First-principles data

Q: What does DFT-r2SCAN give for IrRhLa₂B₂N₂ (space group P4̄m2, No. 115)?
A: The shear modulus is 77.4 GPa, the Young's modulus is 204 GPa, the Poisson ratio is 0.32, the density is 9.14 g/cm³, the hydrostatic bulk modulus is 183 GPa and the universal anisotropy index is 0.33.

Q: What does DFT-r2SCAN give for ZnRu₄Sc₅ (space group P4/mmm, No. 123)?
A: The reflectance (450 nm) is 41 %, the reflectance (550 nm) is 43 %, the reflectance (633 nm) is 40 % and the reflectance (650 nm) is 39 %.

Task: estimate the HSE06 with spin-orbit coupling where it matters, at 300 K result for normal spinel magnesium gallium oxide.
Answer: density-of-states mass of the electrons in HSE06 0.31 mₑ

Q: What does r2SCAN+rVV10 give for InSb(110) deposited on MoO₃(100)?
A: The work of separation is 0.261 J/m², the shortest distance across is 2.06 Å and the interface dipole is -2.09 eV.

Task: estimate the N12 result for AgGeSeF (space group P4/nmm, No. 129).
Answer: calculated smallest direct gap 1.430 eV

Task: estimate the optB88-vdW result for AgFeRh4Al2 (space group P4/mmm).
Answer: density of states within about 0.2 eV of the Fermi level 0.505 states/eV per atom, spin polarisation near the Fermi level -3.71 % and largest spin moment on one atom 3.097 μB

Task: estimate the DFT-r2SCAN result for ZnAuAgSc (space group F4̄3m, No. 216).
Answer: volume 17.3 Å³ per atom

Task: estimate the PBEsol+DMFT result for a Pt dopant on a Ni site (PtNi) (site 3 of 4) in FeNi (space group R3m, No. 160) (doped with 25% platinum).
Answer: largest lasting moment of a d shell in the paramagnet 2.291 μB and largest instantaneous moment of a d shell 2.623 μB

Q: What does r2SCAN+rVV10 with HSE06 band edges give for the VSe₂/single-layer BiOI contact (remark: this method failed a lab check: a barrier's change between two contacts, against spectra)?
A: The hole barrier is 1.689 eV.

Task: estimate the DFT-r2SCAN result for MgAlF5 (space group C2/c).
Answer: volume 11.0 Å³ per atom

Task: estimate the DFT-r2SCAN result for Zn₃Au₂Sc₂ (space group C2/m, No. 12).
Answer: elastic constant (C44) 62.1 GPa, elastic constant (C55) 42.3 GPa, elastic constant (C66) 44.3 GPa, elastic constant (C15) -1.4 GPa, elastic constant (C25) -0.3 GPa and elastic constant (C35) 12.0 GPa

Q: What does DFT-r2SCAN give for Ni2Rh7 (space group P-31m)?
A: The mean Bader basin volume (Ni) is 10.6 Å³ and the mean Bader basin volume (Rh) is 13.9 Å³.

Task: estimate the r2SCAN+rVV10 result for gallium sesquitelluride (space group Cm, No. 8).
Answer: nearest neighbours (Ga–Te) 2.58 Å

Q: What does HSE06+SOC give for n-type conduction in spinel ZnY₂S₄?
A: The Seebeck coefficient at 600 K (doping 1e+18 per cm³) is -418 μV/K, the Seebeck coefficient at 600 K (doping 1e+19 per cm³) is -227 μV/K and the Seebeck coefficient at 600 K (doping 1e+20 per cm³) is -80 μV/K.

Q: What does DFT-HSE06 give for BaSrTaNbO7 (space group Cm)?
A: The calculated band gap is 3.24 eV.

Task: estimate the HSE06+SOC result for holes in the valence band of Ag₂BaSe₂ (space group P3̄m1, No. 164).
Answer: highest power factor over relaxation time (with a coefficient of at least 100 microvolt per K, 300 K) 6.4 ×10¹⁰ W/(m K² s)

Q: What does DFT-PBEsol give for a 2D slab of Ta₂Hf₂S₄TeSe₃?
A: The density of states within about 0.4 eV of the Fermi level is 0.371 states/eV per atom and the energy of mixing from HfTaS2Se2 and HfTaS2Te2 as such sheets is 2.277 meV/atom.

Q: What does a hybrid's calculation of manganese's light (HSE06 ΔSCF on r2SCAN+U's structure, scaled to measurement) give for Mg₃CuYS₅ (space group C2/m, No. 12)?
A: The energy of Mn²⁺'s emission is 1.88 eV.

Q: What does DFT (LDA) give for zirconium disulphide (space group P6₃mc, No. 186)?
A: The calculated smallest direct gap is 1.319 eV.

Q: What does DFT-r2SCAN give for CdInPS (space group R3m)?
A: The energy of formation is -0.58 eV per atom.

Q: What does DFT-r2SCAN give for Nb₂ZrC₂ (space group Immm, No. 71)?
A: The states at the Fermi level per eV per atom of its element (Zr 4d) is 0.29, the states at the Fermi level per eV per atom of its element (Nb 4d) is 0.48 and the states at the Fermi level per eV per atom of its element (C 2p) is 0.067.

Task: estimate the r2SCAN+U result for Ru₃Mg₂O₈ (space group C2/m, No. 12).
Answer: largest atomic moment 1.24 μB, magnetisation 0.00 T and lead of parallel spins over the best other order -21 meV per magnetic atom

Q: What does r2SCANh give for VCu₂NaSe₄ (space group P4̄2m, No. 111)?
A: The calculated smallest direct gap is 1.747 eV.

Task: estimate the DFT-PBEsol result for chromium tetraboride (space group Immm, No. 71) (remark: without LO-TO splitting).
Answer: top optical phonon 962 cm⁻¹